{"compound": "Nb5S4", "space_group": "I4/m", "method": "phonons alone in r²SCAN, at 300 K", "r2SCAN electron mean free path at 300 K [nm]": 2.6}
{"compound": "NaAuSe", "space_group": "Cmme", "method": "N12", "direction-averaged hole mass mh (harmonic mean) [m0]": 0.942, "shear modulus (VRH average) [GPa]": 7.64, "Young's modulus (Voigt–Reuss–Hill average) [GPa]": 20.70, "Voigt-Reuss-Hill Poisson ratio ν_VRH": 0.354, "polycrystalline longitudinal elastic wave velocity vl [km s⁻¹]": 2.325}
{"compound": "InP", "system": "complex formed by Be substituting for In and N substituting for P", "method": "HSE06", "total magnetization for charge state q = +2 [μ_B]": 1, "total magnetization for charge state q = -1 [μ_B]": 0}
{"compound": "Ca4RuIr2", "space_group": "C2/m", "method": "r2SCAN", "per-atom electron population of the occupied Ru(4d) states": 7.8, "centre of gravity of the occupied Ru 4d states with respect to the Fermi energy [eV]": -2.10, "per-atom electron population of the occupied Ir(5d) states": 8.4, "centre of gravity of the occupied Ir 5d states with respect to the Fermi energy [eV]": -2.88}
{"compound": "α-LaSc3(BO3)4", "method": "r2SCAN", "second-order elastic constant C11 [GPa]": 170, "second-order elastic constant C12 [GPa]": 159, "second-order elastic constant C13 [GPa]": 113, "second-order elastic constant C22 [GPa]": 312, "second-order elastic constant C23 [GPa]": 105, "second-order elastic constant C33 [GPa]": 227}
{"compound": "TaNb2Ge", "space_group": "I-4", "method": "r2SCAN", "Fermi-level DOS including spin-orbit effects [per eV per atom]": 0.65}
{"compound": "ZrO(C2O4)", "space_group": "Pnma", "method": "r²SCAN+rVV10", "calculated bandgap [eV]": 3.78}
{"compound": "CuScSeTe", "space_group": "R3m", "method": "HSE06", "calculated bandgap [eV]": 0.70}
{"compound": "Rb2NbS3", "space_group": "P-1", "method": "r²SCAN+rVV10", "energy above the convex hull [meV atom⁻¹]": 31, "cohesion energy [eV atom⁻¹]": 4.36, "crystal density [g/cm3]": 3.17}
{"compound": "C8H10ClN3O", "space_group": "P-1", "method": "r²SCAN+rVV10", "shear modulus [GPa]": 4.3, "E-modulus [GPa]": 11.8, "lateral contraction ratio ν": 0.36, "crystal density [g/cm3]": 1.47, "bulk modulus B [GPa]": 13.4, "universal anisotropic index": 6.8}
{"compound": "Ca4YO(BO3)3", "space_group": "Cm", "method": "r2SCAN", "remark": "signs depend on the cell's orientation", "e11 [C m⁻²]": 0.25, "e12 [C m⁻²]": 0.46, "e13 [C m⁻²]": -0.18, "e15 [C m⁻²]": 0.24, "e24 [C m⁻²]": 0.26, "e26 [C m⁻²]": 0.62}
{"compound": "RbAuPo", "space_group": "Cmcm", "method": "r²SCAN+rVV10", "total magnetic moment per atom [Bohr magnetons per atom]": 0.00}
{"compound": "C28H22O2S4", "space_group": "P21/c", "expt.": "volume = 10.96 Å³/atom (173 K, diffraction)", "method": "rVV10", "cell volume per atom [Å³/atom]": 10.5}
{"compound": "In3Sn", "space_group": "I4/mmm", "method": "r2SCAN", "per-atom electron population of the occupied In(5s) states": 1.4, "centre of gravity of the occupied In 5s states with respect to the Fermi energy [eV]": -4.42, "per-atom electron population of the occupied In(5p) states": 1.7, "centre of gravity of the occupied In 5p states with respect to the Fermi energy [eV]": -3.83, "per-atom electron population of the occupied Sn(5s) states": 1.6, "centre of gravity of the occupied Sn 5s states with respect to the Fermi energy [eV]": -6.45}
{"compound": "AgCu4(AsO4)3", "space_group": "C2/c", "method": "r²SCAN+U", "per-atom electron population of the occupied As(4p) states": 1.2, "band center ε_4p − E_VBM of occupied As states [eV]": -5.70, "per-atom electron population of the occupied O(2p) states": 5.0, "band center ε_2p − E_VBM of occupied O states [eV]": -3.59}
{"compound": "Ba2SnS3F2", "space_group": "Pnma", "system": "(011)-oriented surface, outermost layer Ba, subsurface S", "method": "r2SCAN", "azimuthally averaged tensile surface stress [N/m]": 0.0}